According to hybrid DFT (HSE06), orthorhombic KSr4(BO3)3 in Ama2 has a calculated smallest direct gap of 6.01 eV and a calculated SOC-corrected band gap of 6.00 eV. As measured, it has an optical gap of 3.91 eV (powder, 298 K, diffuse reflectance).

According to hybrid DFT (HSE06), orthorhombic MgMnVO4 in C2221 has a calculated smallest direct gap of 2.68 eV.

At the hybrid DFT (HSE06) level, cubic copper vanadium telluride (Cu3VTe4) in P-43m shows a calculated smallest direct gap of 1.40 eV, a density ρ of 5.85 g/cm³ and an E_compound − E_competing phases of 57 meV/atom.

According to r²SCAN+rVV10, tetragonal K2BeGeSe4 in I-4 has a calculated smallest direct gap of 2.57 eV.

According to hybrid DFT (HSE06), orthorhombic BaYAgTeSe2 in Cmcm has a calculated smallest direct gap of 1.84 eV, a calculated SOC-corrected band gap of 1.53 eV and a calculated min. direct gap (incl. SOC) of 1.67 eV.

According to hybrid DFT (HSE06), hexagonal KYO2 in P63/mmc has a calculated smallest direct gap of 5.75 eV and a calculated SOC-corrected band gap of 5.73 eV.

At the r²SCANh level, triclinic Zr3GeO7 in P-1 shows a calculated smallest direct gap of 3.40 eV, a calculated SOC-corrected band gap of 3.29 eV, a density ρ of 5.68 g/cm³ and an E_compound − E_competing phases of 74 meV/atom.

According to PBE0, hexagonal lutetium scandate (LuScO3) in P63cm has a calculated smallest direct gap of 5.49 eV, a calculated SOC-corrected band gap of 5.47 eV, a density ρ of 6.87 g/cm³ and an E_compound − E_competing phases of 43 meV/atom.

According to hybrid DFT (HSE06), tetragonal Cs2HgSiTe4 in I-42m has a calculated smallest direct gap of 1.97 eV and a calculated SOC-corrected band gap of 1.37 eV.

At the hybrid DFT (HSE06) level, Ti2Se3 in C2/m shows a calculated smallest direct gap of 0.59 eV.

At the revPBE+D3 level, α-beryllium hydride in Ibam shows a calculated smallest direct gap of 5.17 eV.

According to hybrid DFT (HSE06), rhombohedral K2Ca(SeO3)2 in R-3m has a calculated smallest direct gap of 5.85 eV and a calculated SOC-corrected band gap of 5.79 eV.

At the hybrid DFT (HSE06) level, monoclinic Gd2ZrO5 in C2/c shows a calculated smallest direct gap of 4.72 eV.

At the r²SCAN+rVV10 level, orthorhombic Rb2Pd3Se4 in Fmmm shows a calculated smallest direct gap of 1.08 eV.

According to CAM-B3LYP, alpha-CsCl in Pm-3m (on the r2SCAN+rVV10 structure) has a calculated smallest direct gap of 9.71 eV. As measured, it has a band gap of 8.3 eV.

At the hybrid DFT (HSE06) level, monoclinic Er2NCl3 in C2/m (remark: 4f levels left out) shows a calculated smallest direct gap of 3.77 eV.